Simulation summary

When NaCr2S4 (P2/m) is calculated with DFT (r2SCAN), the largest atomic moment is 2.65 μB, the magnetisation is 0.42 T, the size of the spin polarisation at Fermi level is 86 % and the lead of parallel spins over the best other order is 5 meV per magnetic atom.
We ran DFT (r2SCAN) on Mn3Pt5 (Cmmm) and found that its largest atomic moment is 4.04 μB, its magnetisation is 0.42 T, its size of the spin polarisation at Fermi level is 18 % and its lead of parallel spins over the best other order is -132 meV per magnetic atom.
When Ag3RuCl6 (C2) is calculated with r2SCAN+rVV10, the largest atomic moment is 0.67 μB, the magnetisation is 0.00 T and the lead of parallel spins over the best other order is -6 meV per magnetic atom.
When Fe2Co3Sb (iron cobalt antimonide) (P-3m1) is calculated with DFT (r2SCAN), the largest atomic moment is 3.19 μB, the magnetisation is 1.72 T, the size of the spin polarisation at Fermi level is 61 % and the lead of parallel spins over the best other order is 34 meV per magnetic atom.
We ran r2SCAN+U on Ni2O5Zn2 (P6_3/mmc) and found that its largest atomic moment is 1.65 μB, its magnetisation is 0.00 T and its lead of parallel spins over the best other order is -13 meV per magnetic atom.
We ran DFT (r2SCAN) on Ta2V4O9 (P-3c1) and found that its largest atomic moment is 2.04 μB, its magnetisation is 0.00 T and its lead of parallel spins over the best other order is -257 meV per magnetic atom.
We ran DFT (r2SCAN) on Ni12ZnSb3 (nickel zinc antimonide) (P4/mmm) (remark: the magnetic order is undecided) and found that its largest atomic moment is 0.49 μB, its magnetisation is 0.06 T, its size of the spin polarisation at Fermi level is 27 % and its lead of parallel spins over the best other order is 1 meV per magnetic atom.
In the lab, BaFe2O4 (Cmc21) shows an ordered moment of 3.74 μB (gamma, stuffed tridymite, orthorhombic Cmc2_1, for Fe, 300 K, neutron powder diffraction). We ran r2SCAN+U on BaFe2O4 (Cmc21) and found that its largest atomic moment is 3.67 μB, its magnetisation is 0.00 T and its lead of parallel spins over the best other order is -313 meV per magnetic atom.
When ZrVSi (zirconium vanadium silicide) (P4/nmm) is calculated with DFT (r2SCAN) (remark: the magnetic order is undecided), the largest atomic moment is 0.33 μB, the magnetisation is 0.00 T, the size of the spin polarisation at Fermi level is 0.00 % and the lead of parallel spins over the best other order is 0.0 meV per magnetic atom.